DFT results

Task: estimate the r²SCAN+rVV10 result for BiAlBr6 in R3.
Answer: highest zone-centre vibrational wavenumber excluding the longitudinal-optical (LO) shift 287 cm⁻¹, phonon frequency ω of the strongest Raman-active mode with 120 < ω < 400 cm⁻¹ 166 cm⁻¹, differential Raman cross-section per unit volume of the most intense peak between 120 and 400 cm⁻¹ 671.9 10⁻⁹ per cm and steradian, total Raman dS/dΩ (non-LO modes, 120–400 cm⁻¹) 1267.8 10⁻⁹ per cm and steradian and peak area of the strongest Raman mode in the 120–400 cm⁻¹ region normalized to the area of the entire spectrum 43 %

Q: What does LDA give for MgLi2O2 in P-3m1?
A: The effective mass of electrons is 0.54 mₑ.

Task: estimate the PBE+D3 result for AlBP2 in P-4m2 (-2% uniaxial strain along [100]).
Answer: calculated electronic band gap 0.39 eV

Q: What does PBEsol give for KTaO3 in Pm-3m (at 20 GPa)?
A: The lattice constant a is 3.883 Å, the density is 7.603 g cm⁻³, the average nearest-neighbour interatomic distance is 2.102 Å, the shortest Ta–neighbor distance in the first coordination shell is 1.941 Å, the largest Ta–ligand distance in the first coordination shell is 1.941 Å and the (V − V_0)/V_0 is -7.849 %.
Measurements on KTaO3 (cubic perovskite, Pm-3m) at ambient pressure find a = 3.989 Å and a density of 7.012 g/cm³.

Task: estimate the PBEsol result for BaMg2Sb2 in P-3m1 (at 3 GPa).
Answer: volume 29.6 Å^3/atom
Experimentally, BaMg2Sb2 (P-3m1) at ambient pressure has a volume of 31.92 Å³/atom (diffraction).

Q: What does r²SCAN+U give for Ba3CoO4 in C2/c?
A: The highest magnetic moment on any atom is 2.32 μB, the saturation magnetisation μ_0M_s is 0.23 T and the energy by which FM order is favored over the best competing order is 1 meV per magnetic atom.

Task: estimate the r2SCAN result for Fe5Se6 in C222.
Answer: density 4.75 g cm⁻³ and E_coh 3.92 eV atom⁻¹

Q: What does r2SCAN give for TmAl3 in Pm-3m?
A: The density is 5.63 g cm⁻³, the ΔE vs. competing phases is 6 meV atom⁻¹ and the DOS(E_F) is 0.30 per eV per atom.
In the lab, it shows a density of 5.598 g/cm³ (X-ray density).

Task: estimate the PBEsol result for rock-salt TiN.
Answer: near-Fermi-level density of states (DOS, window half-width ≈ 0.4 eV) 0.398 states/eV per atom, Voigt–Reuss–Hill shear modulus 187.8 GPa, isotropic Young's modulus in the Voigt–Reuss–Hill (VRH) scheme 466.1 GPa, elastic stiffness constant C11 606.6 GPa, elastic stiffness constant C12 146.6 GPa and elastic stiffness constant C44 163.9 GPa
In experiments on it, the shear modulus is 173 GPa (Brillouin scattering), the Young's modulus is 450 GPa (298 K), the C11 is 625 GPa (cubic), the C12 is 165 GPa (cubic) and the C44 is 163 GPa (cubic).

Task: estimate the r2SCAN result for SrBe3O4 in P-62c.
Answer: density 3.65 g cm⁻³, ΔE vs. competing phases -12 meV atom⁻¹ and E_coh 6.06 eV atom⁻¹

Task: estimate the revTPSS result for Na in Im-3m (at 8 GPa).
Answer: near-Fermi-level density of states (DOS, window half-width ≈ 0.2 eV) 0.360 states/eV per atom and mean Fermi velocity ⟨v_F⟩ 11.68 10⁵ m/s

Q: What does PBE+D3(BJ) give for β-Sn (at 1.5 GPa)?
A: The min. optical phonon freq. at Γ (imag. as negative) is 44.18 cm⁻¹.